## calcite-type chromium(III) borate, at 600 K
r2SCAN+U results
lattice thermal conductivity (a): 22 W/(m K)
lattice thermal conductivity (b): 22 W/(m K)
lattice thermal conductivity (c): 20 W/(m K)

## NiSbO4 (I41md, #109)
r2SCAN+U results
bulk over shear modulus: 2.07
longitudinal sound speed: 6.93 km/s
transverse sound speed: 3.76 km/s
mean sound speed: 4.19 km/s
Debye temperature: 568 K
minimum lattice thermal conductivity: 1.7 W/(m K)

## elemental tin (Sn) (Fm-3m, #225)
PBEsol results
density: 7.44 g/cm³
energy above competing phases: 26 meV/atom
states at Fermi level: 0.53 per eV per atom
experimental value: Sn (A5, I41/amd): density 7.3 g/cm³ (298 K)

## La4SeBr5 (C2/m, #12)
r2SCAN+rVV10 results
states at the Fermi level per eV per atom of its element (La 5d): 0.47
states at the Fermi level per eV per atom of its element (La 4f): 0.10
states at the Fermi level per eV per atom of its element (Se 4p): 0.019
states at the Fermi level per eV per atom of its element (Br 4p): 0.020

## β-Li3TaO4 (C2/c), -1% uniaxial strain along [100]
HSE06 results
calculated smallest direct gap: 6.316 eV
energy relative to the unstrained cell: 0.320 meV/atom
uniaxial stress, positive in tension: -0.913 GPa
experimental value: unstrained Li3TaO4 (C2/c): smallest direct gap 4.85 eV (diffuse reflectance)

## monolayer ZrNCl on NbSe2
r2SCAN+rVV10 results
unrelaxed work of separation: 0.235 J/m²
spacing: 3.37 Å
work function of the contact: 5.78 eV
change of vacuum level on adding the sheet: -0.138 eV

## Na2InPuF8 (Pmmm, #47)
r2SCAN results
sizes of spin moments (with spin-orbit coupling, Pu): 4.29 μB
net spin moment (with spin-orbit coupling): 4.85 μB per formula unit

## PbS(111)/GaAs(111)B, fit 3
r2SCAN+rVV10 results
work of separation: 1.05 J/m²
shortest distance across: 2.29 Å
interface dipole: -1.44 eV

## C12H22CaO14 (C2)
r2SCAN+rVV10 results
bulk modulus: 26 GPa

## ScTiSb (I4/mmm, #139)
r2SCAN+rVV10 results
formation energy: -0.82 eV/atom

## Sc2MnRh3 (Cmmm, #65)
r2SCAN results
magnetisation: 0.56 T
spin polarisation at Fermi level: 20 %

## V2IrGe (P21/m, #11)
r2SCAN results
resistivity times mean free path along worst axis: 40.8 ×10⁻¹⁶ Ω m²

## Pd5Se(001) surface (C2/m, #12), terminated by half a layer of Se, with Pd beneath
r2SCAN results
outer atoms move out from slab middle (Se): -0.47 Å

## Zr3In2S6 (C2/m, #12), -2.25% biaxial strain in the (010) plane, other dimensions held
r2SCAN results
mean distance to the nearest neighbour: 2.652 Å
shortest distance from S to its first shell of neighbours: 2.573 Å
longest distance from S to its first shell of neighbours: 2.597 Å

## Ba5Sb2OSe (P4/mmm, #123)
RS-DDH results
calculated smallest direct gap: 1.095 eV

## GeAs (I4mm)
SevenNet-0 (machine-learned potential) results
highest zone-centre vibration of the computed cell: 199.3 cm⁻¹

## ordered MgSe0.5S0.5 (P-4m2, #115)
a hybrid's calculation of manganese's light (HSE06 ΔSCF on r2SCAN+U's structure, scaled to measurement) results
energy of Mn²⁺'s emission: 2.207 eV

## Y3Rh2Ir (P4/mmm, #123)
r2SCAN results
wavelength (dip in reflectance): 480 nm
reflectance (dip in reflectance): 31 %

## CsBrF6 (R-3m), -3% uniaxial strain along [0001]
PBEsol results
volume: 19.0 Å³/atom
experimental value: unstrained CsBrF6 (R-3): volume 17.48 Å³/atom (diffraction)

## Ba2CuMoO6 (C2, #5)
r2SCAN+U results
field gradient Vzz (Cu): -18.2 ×10²¹ V/m²
field gradient's asymmetry (Cu): 0.08
quadrupole coupling size (Cu): 96.7 MHz
highest NQR line (Cu): 48.4 MHz

## Ag2Hg7P8I6 (C2/m)
r2SCAN+rVV10 shifted to the HSE06 gap results
refractive index at 589 nm (at 14° from c): 2.80
refractive index at 589 nm (at 26° from a): 3.52
refractive index at 589 nm (along b): 3.70

## Al2Sn3N4 (P3m1, #156)
r2SCAN+rVV10 results
energy above competing phases: 58 meV/atom
cohesive energy: 4.82 eV/atom

## Rh(111) on CaZrO3(001) (orthorhombic perovskite structure)
r2SCAN+rVV10 results
remark: this method failed a lab check: a work of adhesion's change between two substrates
work of separation: 1.57 J/m²
work of adhesion (at most twice the metal's surface energy): 1.57 J/m²
contact angle: 114 degrees

## AuSnSb (F-43m)
OFR2 results
density of states within about 0.2 eV of the Fermi level: 0.356 states/eV per atom
mean Fermi velocity: 6.258 10⁵ m/s

## Ti2TaGe6(001) surface (C222, #21), 20.2 Å film
PBEsol results
surface energy: 1.78 J/m2

## Cs2Al2As2O7 (Imm2, #44)
r2SCAN results
quadrupole coupling size (As): 185 MHz
highest NQR line (As): 92.8 MHz

## Ti5Sb8 (I4122)
r2SCAN results
states at the Fermi level: 0.45 per eV per atom

## ordered AlSb0.25As0.75 (P-43m, #215), antimony-on-aluminum antisite (Sb(Al)), in the growth that favours it most
r2SCAN+rVV10 with HSE06 band edges results
formation energy with Fermi level in mid gap: 1.72 eV

## Sc2NSe (R-3m, #166)
r2SCAN results
unscreened plasma energy of free electrons: 3.77 eV
least unscreened plasma energy over polarisations: 2.23 eV
lowest plasmon: 16.32 eV
interband onset: 0.77 eV
sunlight absorbed by an opaque piece: 62 %
daylight through a 10 nm film: 40 %

## CaMn4S8 (R-3m)
r2SCAN results
mean Bader charge (Ca): 1.55 e
mean Bader charge (Mn): 1.34 e
mean Bader charge (S): -0.87 e

## CaTa2O(P4O13)(P2O7) (C2/m, #12), interstitial tantalum (Ta(i))
r2SCAN with HSE06 band edges results
remark: further charges may be stable
unpaired electrons (charge +5): 0.00
unpaired electrons (charge +4): 1
unpaired electrons (charge +3): 0.00
unpaired electrons (charge +2): 1
unpaired electrons (charge +1): 0.00

## NbCu (P4/mmm, #123)
LAK results
volume: 15.6 Å³/atom